DFT results

Task: estimate the r2SCAN result for Al7Pd4Y3 (space group C2/m).
Answer: formation energy per atom -0.8 eV/atom

Task: estimate the HSE06 result for bismuth telluroiodide (space group P3m1).
Answer: formation energy per atom -0.4 eV/atom
When it is measured, the formation enthalpy is -82.58 kJ/mol (298 K, EMF data of Aliev and Babanly 2008).

Q: What does WC give for InSc2YC (space group P4/mmm) (remark: doubtful: it includes the strain energy of another functional's geometry)?
A: The formation energy per atom is -0.7 eV/atom.

Q: What does optB86b-vdW give for Mg2Zn3S5 (space group I-4m2) (remark: doubtful: it includes the strain energy of another functional's geometry)?
A: The formation energy per atom is -1.2 eV/atom.

Task: estimate the PBEsol+D3(BJ) result for mercuric fluoride (space group Pnma).
Answer: formation energy per atom -1.6 eV/atom
Experiment gives HgF2 (fluorite (C1), Fm-3m) a formation enthalpy of -422.6 kJ/mol (298.15 K).

Task: estimate the r2SCAN result for AgMgF4 (space group P21/c).
Answer: formation energy per atom -2.5 eV/atom

Task: estimate the AM05 result for In4NAs2P (space group R3m) (remark: doubtful: it includes the strain energy of another functional's geometry).
Answer: formation energy per atom 0.0 eV/atom

Q: What does HSE06 give for cuspidine-type Ga2Nd4O9?
A: The formation energy per atom is -3.0 eV/atom.